First-principles data

Formula & Space group & System & Theory & Remark & Result & experimental value \\
\hline
L12-ordered Fe₃Pt & - & +1% uniaxial strain along [001] & PET-OMat-S (machine-learned potential) & - & energy relative to the unstrained cell 0.241 meV/atom; uniaxial stress, positive in tension 0.591 GPa & - \\
tetragonal ThSbAs & #139 & - & GGA-PBEsol & - & logarithmic mean energy of the phonons that couple 12.8 meV; product of λ and the phonons' mean square energy 50 meV² & - \\
BiSeCl & C2/m & - & r2SCAN+D4 & - & density 5.89 g/cm³; energy above competing phases 26 meV/atom & - \\
rhombohedral BaFeO₃ & #160 & - & r²SCAN & - & largest atomic moment 3.61 μB; magnetisation 0.27 T & BaFeO3 (cubic perovskite, Pm-3m): saturation moment per atom = 0.7 μB (powder, in a saturating field, magnetisation) \\
tetragonal YRu₂B₂C & #139 & (112) facet & r²SCAN & - & surface energy 1.56 J/m² & - \\
tetragonal CdSiSe₃ & #122 & - & r²SCAN & - & net magnetic moment 0.00 μB per atom & - \\
hcp Cd & - & at 2 GPa & MS2 & - & density of states within about 0.2 eV of the Fermi level 0.217 states/eV per atom; mean Fermi velocity 14.20 10⁵ m/s & - \\
rhombohedral RbHoO₂ & #166 & - & r²SCAN & 4f levels left out & calculated band gap 4.13 eV & - \\